First-principles data

In the lab, MgSe (phase not stated) shows a refractive index of 2.48 (at 589 nm). According to r²SCAN, wurtzite MgSe has a refractive indices for light polarised (across c) of 2.050 and a refractive indices for light polarised (along c) of 2.074.
At the r²SCAN level, AlGaMgS$_{4}$ (space group I$\bar{4}$) shows a refractive indices for light polarised (across c) of 2.113 and a refractive indices for light polarised (along c) of 2.149.
At the r²SCAN level, Cu$_{2}$La$_{2}$O$_{2}$SeTe (space group P4mm) shows a refractive indices for light polarised (across c) of 2.822 and a refractive indices for light polarised (along c) of 2.613.
As measured, MgO6Ta2 (P42/mnm) has a refractive index of 2.07 (in the basal plane, direct focusing in a polarizing microscope) and a refractive index of 2.18 (along c, direct focusing in a polarizing microscope). At the r²SCAN level, MgO$_{6}$Ta$_{2}$ (space group Pmn2$_{1}$) shows a refractive indices for light polarised (along a) of 2.218, a refractive indices for light polarised (along b) of 2.241 and a refractive indices for light polarised (along c) of 2.133.
At the r²SCAN level, ordered Cd$_{0.5}$Zn$_{0.5}$S (space group I$\bar{4}$2d) shows a refractive indices for light polarised (across c) of 2.350 and a refractive indices for light polarised (along c) of 2.331.
According to r²SCAN, GeO$_{6}$Ta$_{2}$ (space group Cc) has a refractive indices for light polarised (at θ = 46° from z and φ = 180° from x) of 2.244, a refractive indices for light polarised (along b) of 2.264 and a refractive indices for light polarised (at θ = 44° from z and φ = 0° from x) of 2.374.
At the r²SCAN level, ordered Mg$_{0.5}$Zn$_{0.5}$S (space group Cm) shows a refractive indices for light polarised (at θ = 9° from z and φ = 0° from x) of 2.111, a refractive indices for light polarised (at θ = 81° from z and φ = 180° from x) of 2.127 and a refractive indices for light polarised (along b) of 2.139.
According to r²SCAN, ordered Mg$_{0.5}$Cd$_{0.5}$O (space group I$\bar{4}$2d) has a refractive indices for light polarised (across c) of 1.968 and a refractive indices for light polarised (along c) of 1.971.